Simulation summary

Compound	Space group	Case	Functional	Remark	Result	experimental value
Y<sub>5</sub>PdAl<sub>4</sub>	P4/mmm, tetragonal	-	DFT (r2SCAN)	-	energy above hull (E<sub>hull</sub>) 41 meV atom⁻¹; E<sub>coh</sub> per atom 4.44 eV atom⁻¹; total DOS at the Fermi energy 0.34 per eV per atom; bare Sommerfeld coefficient 8.1 mJ/(mol K²); calculated density 4.76 g/cm^3	-
BaSrAg<sub>2</sub>P<sub>2</sub>	P-3m1, trigonal	-	DFT (PBEsol)	-	wavenumber of the lowest-lying optical phonon at the Brillouin zone centre (negative if imaginary) 77.82 1/cm; coefficient of linear expansion at 300 K averaged over the three principal axes 14.24 ×10⁻⁶ K⁻¹; CTE perpendicular to c at 300 K 12.79 ×10⁻⁶ K⁻¹; c-axis coefficient of thermal expansion (CTE) at 300 K 17.14 ×10⁻⁶ K⁻¹; average Grüneisen parameter at 300 K 1.512; constant-pressure heat capacity at 300 K 145.62 J/(mol K)	-
Y<sub>2</sub>GaGe	Amm2, orthorhombic	-	DFT (r2SCAN)	-	energy above hull (E<sub>hull</sub>) 0.0 meV atom⁻¹; E<sub>coh</sub> per atom 4.66 eV atom⁻¹; total DOS at the Fermi energy 0.35 per eV per atom; bare Sommerfeld coefficient 3.28 mJ/(mol K²); calculated density 5.73 g/cm^3	-
YCo<sub>2</sub>RuC	P4/mmm, tetragonal	-	DFT (r2SCAN)	-	energy above hull (E<sub>hull</sub>) 146 meV atom⁻¹; E<sub>coh</sub> per atom 5.60 eV atom⁻¹; total DOS at the Fermi energy 0.44 per eV per atom; bare Sommerfeld coefficient 5.15 mJ/(mol K²); calculated density 8.27 g/cm^3	-
NbAs	I41md	-	PBEsol+DMFT at 600 K with a fixed double counting, paramagnetic	-	gap in the paramagnetic DMFT spectral function 0.0 eV; effective mass enhancement from dynamical mean-field theory 1.09; γ<sub>DMFT</sub> per f.u. 0.4 mJ/(mol K²); instantaneous on-site magnetic moment m<sub>inst</sub> (DMFT) 1.73 Bohr magnetons; DMFT local moment m<sub>loc</sub> on long timescales 0.02 Bohr magnetons	band gap 0 eV (metallic, no gap), Sommerfeld coefficient 0.09 mJ/(mol K²) (below 7 K, by thermal relaxation calorimetry, on three single crystals together)
Ta<sub>76</sub>Mo<sub>19</sub>Ni<sub>5</sub> amorphous alloy	-	-	DFT (r2SCAN)	a learned potential made the glass; some cells are partly ordered	D(E<sub>F</sub>) 0.83 per eV per atom; noninteracting Sommerfeld coefficient 2.3 ×10⁻⁴ k_B/K per atom	-
MgZrN<sub>2</sub>	I4<sub>1</sub>/amd, tetragonal	-	r²SCAN, quasi-harmonic to first order, at constant pressure, with the electrons' part, if any	-	heat capacity at constant pressure at 300 K (r2SCAN) 78.0 J/(mol K)	-
Hf2PdCu	P4/mmm	-	PBEsol+DMFT	-	electronic specific-heat coefficient γ 9.216 mJ/(mol K²)	-
FeNi<sub>4</sub>Al<sub>5</sub>	P4/mmm, tetragonal	-	DFT (r2SCAN)	-	energy above hull (E<sub>hull</sub>) 23 meV atom⁻¹; E<sub>coh</sub> per atom 4.70 eV atom⁻¹; total DOS at the Fermi energy 0.40 per eV per atom; bare Sommerfeld coefficient 9.5 mJ/(mol K²); calculated density 5.93 g/cm^3	-
LaPd<sub>2</sub>Zn	Pnma, orthorhombic	-	DFT (r2SCAN)	-	energy above hull (E<sub>hull</sub>) 15 meV atom⁻¹; E<sub>coh</sub> per atom 4.17 eV atom⁻¹; total DOS at the Fermi energy 0.52 per eV per atom; bare Sommerfeld coefficient 4.88 mJ/(mol K²); calculated density 8.88 g/cm^3	-
Nb6BiSb	Pm-3	-	DFT (r2SCAN)	-	coefficient of linear expansion at 300 K averaged over the three principal axes 7.164 ×10⁻⁶ K⁻¹; average Grüneisen parameter at 300 K 1.776; constant-pressure heat capacity at 300 K 193.68 J/(mol K); S(298.15 K) 263.04 J/(mol K)	-
WPdAu	P4/nmm, tetragonal	-	DFT (r2SCAN)	-	energy above hull (E<sub>hull</sub>) 60 meV atom⁻¹; E<sub>coh</sub> per atom 5.18 eV atom⁻¹; total DOS at the Fermi energy 0.42 per eV per atom; bare Sommerfeld coefficient 2.97 mJ/(mol K²); calculated density 16.84 g/cm^3; energy of formation including the spin-orbit interaction -0.011 eV atom⁻¹	-
amorphous In54Ga37Hf9 oxide	-	-	r²SCAN+rVV10	a learned potential made the glass	phonon entropy S<sub>ph</sub> (T = 300 K) 2.55 k_B per atom; zero-point energy (ZPE) 64.6 meV atom⁻¹	-
Ti<sub>2</sub>PSb	P6<sub>3</sub>/mmc, hexagonal	uniaxially strained by -2% along [11-20]	PBEsol+DMFT	-	electronic specific-heat coefficient γ 4.268 mJ/(mol K²)	-
Ca<sub>2</sub>AgTaO<sub>6</sub>	P2<sub>1</sub>/m, monoclinic	-	a learned potential, harmonic, at constant volume, without any electrons' part, on a structure that the potential relaxed and DFT didn't	-	harmonic phonon heat capacity at 298 K calculated with a machine-learned potential 195 J/(mol K)	-
BaMg<sub>2</sub>Si	P4/nmm, tetragonal	-	DFT (r2SCAN)	-	energy above hull (E<sub>hull</sub>) 84 meV atom⁻¹; E<sub>coh</sub> per atom 2.80 eV atom⁻¹; total DOS at the Fermi energy 0.22 per eV per atom; bare Sommerfeld coefficient 2.12 mJ/(mol K²); calculated density 3.15 g/cm^3	-
full-Heusler Co<sub>2</sub>MnGa	-	-	DFT (r2SCAN)	-	energy above hull (E<sub>hull</sub>) 0.0 meV atom⁻¹; E<sub>coh</sub> per atom 4.10 eV atom⁻¹; total DOS at the Fermi energy 0.60 per eV per atom; bare Sommerfeld coefficient 5.60 mJ/(mol K²); calculated density 8.80 g/cm^3	Sommerfeld coefficient 12.2 mJ/(mol K²) (below 20 K, from the heat capacity, on a single crystal)
a-As<sub>16</sub>Se<sub>48</sub>S<sub>26</sub>Te<sub>10</sub>	-	-	r²SCAN+rVV10	a learned potential made the glass	phonon entropy S<sub>ph</sub> (T = 300 K) 4.98 k_B per atom; zero-point energy (ZPE) 28.6 meV atom⁻¹	-
CrSi2	P6422	-	DFT (PBEsol)	-	wavenumber of the lowest-lying optical phonon at the Brillouin zone centre (negative if imaginary) 205.2 1/cm; coefficient of linear expansion at 300 K averaged over the three principal axes 7.546 ×10⁻⁶ K⁻¹; CTE perpendicular to c at 300 K 8.153 ×10⁻⁶ K⁻¹; c-axis coefficient of thermal expansion (CTE) at 300 K 6.331 ×10⁻⁶ K⁻¹; average Grüneisen parameter at 300 K 1.646; constant-pressure heat capacity at 300 K 61.38 J/(mol K)	linear thermal expansion coefficient 13 10⁻⁶/K (hexagonal), linear thermal expansion coefficient 14.58 10⁻⁶/K (in the basal plane, 295 to 800 K, powder X-ray diffraction), linear thermal expansion coefficient 7.51 10⁻⁶/K (along c, 295 to 800 K, powder X-ray diffraction), Grüneisen parameter 2 (295 K, approximate), heat capacity 60.37 J/(mol K) (300 K, bulk sample)
MoIrZn<sub>2</sub>	P4mm, tetragonal	-	DFT (r2SCAN)	-	energy above hull (E<sub>hull</sub>) 57 meV atom⁻¹; E<sub>coh</sub> per atom 4.11 eV atom⁻¹; total DOS at the Fermi energy 0.36 per eV per atom; bare Sommerfeld coefficient 3.40 mJ/(mol K²); calculated density 12.25 g/cm^3; energy of formation including the spin-orbit interaction -0.177 eV atom⁻¹	-
MnFeRuAl	F-43m, cubic	-	DFT (r2SCAN)	-	energy above hull (E<sub>hull</sub>) 136 meV atom⁻¹; E<sub>coh</sub> per atom 4.71 eV atom⁻¹; total DOS at the Fermi energy 0.67 per eV per atom; bare Sommerfeld coefficient 6.32 mJ/(mol K²); calculated density 7.71 g/cm^3	-
Nd<sub>2</sub>SiO<sub>4</sub>Se	Pbcm, orthorhombic	-	DFT (r2SCAN)	-	vibrational entropy S<sub>vib</sub> at T = 50 K 16.8 J/(mol K); vibrational entropy S<sub>vib</sub> at T = 100 K 54.4 J/(mol K); vibrational entropy S<sub>vib</sub> at T = 200 K 124.8 J/(mol K); vibrational entropy S<sub>vib</sub> at T = 298 K 180.0 J/(mol K); vibrational entropy S<sub>vib</sub> at T = 600 K 297.6 J/(mol K); vibrational entropy S<sub>vib</sub> at T = 1000 K 394.4 J/(mol K)	-
LaZrPd2Sb2	P-3m1	-	DFT (r2SCAN)	-	energy above hull (E<sub>hull</sub>) 44 meV atom⁻¹; E<sub>coh</sub> per atom 4.84 eV atom⁻¹; total DOS at the Fermi energy 0.21 per eV per atom; bare Sommerfeld coefficient 3.00 mJ/(mol K²); calculated density 8.38 g/cm^3; energy of formation including the spin-orbit interaction -1.016 eV atom⁻¹	-
BaCa<sub>3</sub>Ni<sub>2</sub>	C2/m, monoclinic	-	r²SCAN+rVV10	-	energy above hull (E<sub>hull</sub>) 59 meV atom⁻¹; E<sub>coh</sub> per atom 3.12 eV atom⁻¹; total DOS at the Fermi energy 0.68 per eV per atom; bare Sommerfeld coefficient 9.54 mJ/(mol K²); calculated density 3.29 g/cm^3	-
BaLaMg<sub>2</sub>In<sub>2</sub>	P-3m1, trigonal	-	DFT (r2SCAN)	-	energy above hull (E<sub>hull</sub>) 6 meV atom⁻¹; E<sub>coh</sub> per atom 2.85 eV atom⁻¹; total DOS at the Fermi energy 0.40 per eV per atom; bare Sommerfeld coefficient 5.64 mJ/(mol K²); calculated density 4.76 g/cm^3	-
Y6RhP2Se3	C2/m	-	DFT (r2SCAN)	-	energy above hull (E<sub>hull</sub>) 44 meV atom⁻¹; E<sub>coh</sub> per atom 5.52 eV atom⁻¹; total DOS at the Fermi energy 0.47 per eV per atom; bare Sommerfeld coefficient 13.3 mJ/(mol K²); calculated density 5.47 g/cm^3	-
CaMg<sub>2</sub>TeO<sub>6</sub>	R3, rhombohedral	-	DFT (r2SCAN)	-	vibrational entropy S<sub>vib</sub> at T = 50 K 6 J/(mol K); vibrational entropy S<sub>vib</sub> at T = 100 K 30 J/(mol K); vibrational entropy S<sub>vib</sub> at T = 200 K 99 J/(mol K); vibrational entropy S<sub>vib</sub> at T = 298 K 164 J/(mol K); vibrational entropy S<sub>vib</sub> at T = 600 K 311 J/(mol K); vibrational entropy S<sub>vib</sub> at T = 1000 K 432 J/(mol K)	-
Ti<sub>2</sub>MoFe	Pmma, orthorhombic	-	DFT (r2SCAN)	-	energy above hull (E<sub>hull</sub>) 86 meV atom⁻¹; E<sub>coh</sub> per atom 5.00 eV atom⁻¹; total DOS at the Fermi energy 0.99 per eV per atom; bare Sommerfeld coefficient 9.28 mJ/(mol K²); calculated density 7.02 g/cm^3	-
Ca<sub>5</sub>Pt<sub>2</sub>	C2/c, monoclinic	-	DFT (r2SCAN)	-	energy above hull (E<sub>hull</sub>) 0.0 meV atom⁻¹; E<sub>coh</sub> per atom 3.85 eV atom⁻¹; total DOS at the Fermi energy 0.53 per eV per atom; bare Sommerfeld coefficient 8.75 mJ/(mol K²); calculated density 4.82 g/cm^3; energy of formation including the spin-orbit interaction -0.708 eV atom⁻¹	-
TaMoCo5Ni	P4/mmm	-	PBEsol+DMFT	-	electronic specific-heat coefficient γ 32.688 mJ/(mol K²)	-
monoclinic silicon arsenide (SiAs)	-	-	r²SCAN+rVV10	-	vibrational entropy S<sub>vib</sub> at T = 50 K 5.2 J/(mol K); vibrational entropy S<sub>vib</sub> at T = 100 K 16.2 J/(mol K); vibrational entropy S<sub>vib</sub> at T = 200 K 36.8 J/(mol K); vibrational entropy S<sub>vib</sub> at T = 298 K 52.8 J/(mol K); vibrational entropy S<sub>vib</sub> at T = 600 K 85.0 J/(mol K); vibrational entropy S<sub>vib</sub> at T = 1000 K 109.8 J/(mol K)	-
Ca5AuSn4	P4/mmm	-	DFT (r2SCAN)	-	energy above hull (E<sub>hull</sub>) 54 meV atom⁻¹; E<sub>coh</sub> per atom 3.41 eV atom⁻¹; total DOS at the Fermi energy 0.37 per eV per atom; bare Sommerfeld coefficient 8.7 mJ/(mol K²); calculated density 5.37 g/cm^3; energy of formation including the spin-orbit interaction -0.719 eV atom⁻¹	-